Computed values

Q: What does PBEsol give for Pb2Zn4S5Se (R3m)?
A: The volume is 23.8 Å³/atom.

Q: What does PBEsol give for Li2SrGeSe4 (I-42m)?
A: The volume is 23.6 Å³/atom.

Task: estimate the r2SCAN+rVV10 result for triclinic C₃H₁₀Cu₂N₁₄ (P1̄, no. 2).
Answer: volume 10.0 Å³/atom
In experiments on it, the volume is 10.61 Å³/atom (293 K, diffraction).

Q: What does r2SCAN give for tetragonal Pd₄Au₅ (I4/mmm, no. 139)?
A: The volume is 16.3 Å³/atom.